Simulation summary

Task: estimate the r2SCAN+rVV10 result for In₂Zn₂Se₅ (space group I4̄).
Answer: net spin moment 0.00 μ_B/atom

Task: estimate the r²SCAN result for SnGaNb₆ (space group Amm2).
Answer: bare Drude plasma energy 2.95 eV, lowest unscreened intraband plasma energy over electric-field directions 2.33 eV, lowest plasmon energy ħω_pl 19.89 eV, −ε1/ε2 at 633 nm 0.00, total solar absorptance of an opaque surface 40 % and luminous transmittance T_lum for a 10 nm thin film 19 %

Task: estimate the r2SCAN+rVV10 result for the BaF₂(111)–Pt(111) interface.
Answer: equilibrium interface separation deq 2.30 Å

Task: estimate the r²SCAN result for Heusler SnNi₂Li.
Answer: ħω_ph at 50% of cumulative ρ(77 K) 7.5 meV

Task: estimate the r2SCAN+rVV10 with HSE06 band edges result for a Mg-on-Cd antisite defect in ordered Mg₀.₂Cd₀.₈S (space group R3m) (site 3a at 0 0 0.8, in the growth that favours it most).
Answer: formation energy at the VBM for charge state +2 0.92 eV and formation energy at the VBM for charge state 0 0.06 eV

Q: What does r2SCAN with HSE06 band edges give for interstitial V in V2WO8 (space group Cm) (in the growth that favours it most) (remark: further charges may be stable)?
A: The formation energy at the VBM for charge state +5 is -9.81 eV and the formation energy at the VBM for charge state +4 is -7.57 eV.

Q: What does GGA-PBEsol give for AuV₃N (space group P4/mmm) (on the lattice of Mn3AuN)?
A: The density of states N(E) averaged over approximately EF ± 0.4 eV is 0.955 states/eV per atom.

Q: What does PBE+D3 give for orthorhombic PtSi (space group Pnma)?
A: The cell volume per atom is 14.9 Å³/atom.
As measured, PtSi (Pnma) has a volume of 14.95 Å³/atom (diffraction).

Q: What does HSE06+D3(BJ) give for TaTi2S2Se4 (space group Cm) (on the lattice of TaSn2S2Se4)?
A: The net spin moment is 0.11 μ_B/atom.

Q: What does r²SCAN give for ErMn2 (space group P63/mmc)?
A: The Er 5d projected DOS at the Fermi level (states/eV per Er atom) is 0.73 and the Mn 3d projected DOS at the Fermi level (states/eV per Mn atom) is 0.52.

Task: estimate the HSE06 result for elpasolite BiNaCs₂Br₆.
Answer: calculated E_gap 3.87 eV

Task: estimate the r²SCAN result for the ilmenite zinc metastannate (101̄7) surface (O termination above ZnO and SnO, from the bulk band edges).
Answer: VBM depth below vacuum 7.67 eV